Calculated properties

## ordered LaSb<sub>0.8</sub>As<sub>0.2</sub> (space group #71)
r2SCAN meta-GGA results
volume: 34.2 Å³ per atom

## Ir<sub>3</sub>Zn (space group #194)
r2SCAN meta-GGA results
volume: 14.1 Å³ per atom

## chalcostibite CuSbS<sub>2</sub>, -0.5% strain applied along the [001] axis
r2SCAN+rVV10 results
volume: 20.5 Å³ per atom
measured: unstrained CuSbS2 (Pnma): volume = 20.70 Å³/atom (diffraction)

## Ni8AuCoSn2 (space group P3m1)
MACE-MPA-0 (machine-learned potential) results
volume: 13.0 Å³ per atom

## CsAmPS<sub>4</sub> (space group #11)
r2SCAN+rVV10 results
volume: 26.6 Å³ per atom

## Li2Al2SSe3 (space group C2)
r2SCAN+rVV10+SOC results
volume: 22.0 Å³ per atom

## BeCd5Se2Te4 (space group P3m1)
r2SCAN+D4 results
volume: 30.6 Å³ per atom

## Ni<sub>5</sub>AlP<sub>2</sub> (space group #71)
r2SCAN meta-GGA results
volume: 11.7 Å³ per atom

## LaPd6Bi (space group P4/mmm)
r2SCAN meta-GGA results
volume: 17.9 Å³ per atom

## FeCoSi (space group #62)
DFT (PBEsol) results
volume: 10.3 Å³ per atom

## CrNi15Ge4 (space group P4/mmm)
r2SCAN meta-GGA results
volume: 11.0 Å³ per atom

## Zn<sub>3</sub>NiS<sub>5</sub> (space group #187)
r2SCAN+rVV10 results
volume: 18.2 Å³ per atom